{"compound": "BaAuZn11", "space_group": "C2/m, monoclinic", "method": "r²SCAN", "E_form [eV per atom]": -0.15}
{"compound": "Fr2TlYF6", "space_group": "Fm-3m, cubic", "method": "r²SCAN", "E_form [eV per atom]": -3.32}
{"compound": "Sc2O3", "space_group": "Pbcn", "method": "r²SCAN", "E_form [eV per atom]": -3.80, "observed": "Sc2O3 (Ia-3): formation enthalpy -1908 kJ/mol (298 K, Kubaschewski thermochemical tables)"}
{"compound": "Ti3GaN", "space_group": "P4/mbm", "method": "r²SCAN", "E_form [eV per atom]": -1.11}
{"compound": "SrPdZnAl2", "space_group": "I4mm, tetragonal", "method": "optB88-vdW", "E_form [eV per atom]": -0.58}
{"compound": "Pd6HfSn", "space_group": "Fm-3m, cubic", "method": "GGA-PBEsol", "E_form [eV per atom]": -0.71}
{"compound": "FeP3O9", "space_group": "P212121, orthorhombic", "method": "r²SCAN+U", "E_form [eV per atom]": -2.29}
{"compound": "YAgTe2", "space_group": "P-421m, tetragonal", "method": "r²SCAN", "E_form [eV per atom]": -1.09}
{"compound": "Be3Zn3SeTe5", "space_group": "P3m1", "method": "GGA-PBEsol", "E_form [eV per atom]": -0.40}
{"compound": "Li2YNpCl8", "space_group": "P2/m", "method": "r²SCAN+rVV10", "E_form [eV per atom]": -2.38}
{"compound": "Sc5AgIn2", "space_group": "Cmmm, orthorhombic", "method": "r²SCAN", "E_form [eV per atom]": -0.36}
{"compound": "Ag2HgGeSe4", "space_group": "I-4, tetragonal", "method": "HSE", "E_form [eV per atom]": -0.31}